formula	symmetry	case	observed	method	remark	result
MnTiI4	P-3m1	double counting: following, kelvin: 300	-	PBEsol+DMFT at 300 K, paramagnetic	-	paramagnet's gap by DMFT 1.1 eV; paramagnet's largest lasting local moment along one axis by DMFT 4.9 μB; largest instantaneous local moment along one axis by DMFT 4.88 μB
WSiC2	P3m1	-	-	DFT (PBEsol)	-	lowest optical phonon at the zone centre (negative if imaginary) 147.1 cm⁻¹
C15 LaRu2	Fd-3m	-	-	r2SCAN+rVV10	the magnetic order is undecided	magnetic moment 0.10 μB per atom
rocksalt strontium monosulfide	Fm-3m	-	linear thermal expansion coefficient 14 10⁻⁶/K (rock salt, 298 K)	r2SCAN, fully quasi-harmonic	-	mean linear thermal expansion at 300 K in the full quasi-harmonic approximation by r2SCAN 13.9 10⁻⁶/K
Mo$_2$B$_4$C	P6$_3$/mmc	-	-	DFT (r2SCAN)	-	bulk modulus 314 GPa
ferroelectric lithium metaniobate	-	-	volume 10.62 Å³/atom (293 K, diffraction)	DFT (PBEsol)	-	volume 10.5 Å³ per atom
sodium beryllium phosphate	I-4	-	NaBePO4 (beryllonite, P21/c): density 2.82 g/cm³	DFT (r2SCAN)	-	density 2.71 g/cm³; energy above competing phases 11 meV/atom; cohesive energy 5.47 eV/atom
NiMnSc$_2$O$_6$	R3	-	-	r2SCAN+U	-	largest atomic moment 2.57 μB; magnetisation 0.11 T; lead of parallel spins over the best other order -5 meV per magnetic atom
Mo$_3$Co$_3$SnGeSi$_2$	Pm	-	-	DFT (PBEsol)	-	volume 14.4 Å³ per atom
LaPtAg	Pnma	-	-	DFT (r2SCAN)	-	volume 22.7 Å³ per atom
MgZn(SeCN)$_4$	P-1	-	-	DFT (r2SCAN)	-	formation energy 0.03 eV per atom
MnScZrF9	P3m1	-	-	DFT (r2SCAN)	-	formation energy -3.81 eV per atom
NbS3-I	P-1	-	density 4.143 g/cm³ (distorted ZrSe3 type)	r2SCAN+rVV10	-	density 4.08 g/cm³; energy above competing phases 27 meV/atom; cohesive energy 4.95 eV/atom
potassium hexafluorochromate(IV)	P-3m1	-	-	r2SCAN+rVV10	-	density 3.33 g/cm³; energy above competing phases -60 meV/atom; cohesive energy 4.28 eV/atom
TiTaCN	P4/mmm	-	-	DFT (r2SCAN)	doubtful: it includes the strain energy of another functional's geometry	formation energy -1.21 eV per atom
rhombohedral GeSe	R3m	-	-	DFT (PBEsol)	doubtful: the gap is so narrow that the bands may be inverted	electron effective mass 0.11 electron masses
stishovite (SiO2)	P42/mnm	at 8 GPa	SiO2 (amorphous): electron mass 0.5 m_e (film, tunnelling effective mass, thermally grown thin oxide, Fowler-Nordheim tunnelling)	DFT (r2SCAN)	-	electron effective mass 0.46 electron masses
wurtzite lithium chloride	-	-	LiCl (Fm-3m): cohesive energy 689.66 kJ/mol (298.15 K, atomisation enthalpy at 298 K); LiCl (rock-salt, Fm-3m): density 2.068 g/cm³ (298 K)	DFT (r2SCAN)	-	density 1.72 g/cm³; energy above competing phases -1028 meV/atom; cohesive energy 3.51 eV/atom
Y$_3$CdO	Pm-3m	-	-	PBEsol with the coupling to phonons	-	Sommerfeld coefficient γ 6.20 mJ/(mol K²)
Mo3SiP2	P-6m2	wavelength: 633, thickness: 10	-	DFT (r2SCAN)	-	least plasma energy over polarisations 4.53 eV; reflectance at 633 nm 39 %; plasmonic quality −ε1/ε2 at 633 nm 0.00; lightness L* 72; redness a* -2; yellowness b* -3
BaSrPt	Pnma	-	-	DFT (r2SCAN)	-	least plasma energy over polarisations 1.73 eV; share of sunlight that a flat surface absorbs 45 %; plasmonic quality −ε1/ε2 at 633 nm 0.77; reflectance at 633 nm 60 %; transmittance of daylight through a film 10 nm thick 56 %
CrGeF$_7$	Imma	-	-	r2SCAN+U+rVV10	-	volume 12.7 Å³ per atom
laurionite-type lead bromide hydroxide	-	-	-	r2SCAN+rVV10	-	volume 18.7 Å³ per atom
Ti$_7$Fe$_{16}$AlSi$_8$	Fm-3m	-	-	DFT (r2SCAN)	metallic, and in good metals electrons carry most of the heat	Debye mean of the sound speeds 5.39 km/s; highest sound speed in any direction 8.29 km/s; lowest sound speed in any direction 4.83 km/s; acoustic impedance of a polycrystal 56.7 MRayl; least lattice thermal conductivity at 300 K by Cahill's model 1.47 W/(m K)
CsKSe$_3$	Cmc2$_1$	-	-	r2SCAN+rVV10	-	formation energy -0.98 eV per atom
Lu$_3$Pt$_4$Al$_7$	Immm	-	-	DFT (r2SCAN)	-	density 9.98 g/cm³; cohesive energy 5.34 eV/atom; states at Fermi level 0.377 per eV per atom
GaAlN$_2$	R-3m	-	-	DFT (PBEsol)	-	shear modulus (Hill average) 177.7 GPa; Young's modulus (Hill average) 430.3 GPa; elastic constant C11 544.3 GPa; elastic constant C12 122.2 GPa; elastic constant C13 77.44 GPa
ThRuSi$_3$	I4mm	-	-	DFT (PBEsol)	-	mean linear thermal expansion at 300 K in the full quasi-harmonic approximation by PBEsol 7.5 10⁻⁶/K; share of the other modes' expansion at 300 K that stiffening modes cancel, by PBEsol 0.0 %
La$_2$Ga$_2$Br	P6$_3$/mmc	-	-	DFT (r2SCAN)	-	phonon-limited resistivity at 300 K 48.6 μΩ cm
NbAl$_4$	P4/nmm	compare: mixture	-	DFT (PBE)	-	band gap in PBE 0.00 eV
Rb$_2$Ni$_3$O$_4$	R-3m	-	-	r2SCAN+rVV10	-	magnetic moment 0.00 μB per atom
CsSnVSe4	P21	-	-	DFT (PBE)	-	magnetic moment 0.00 μB per atom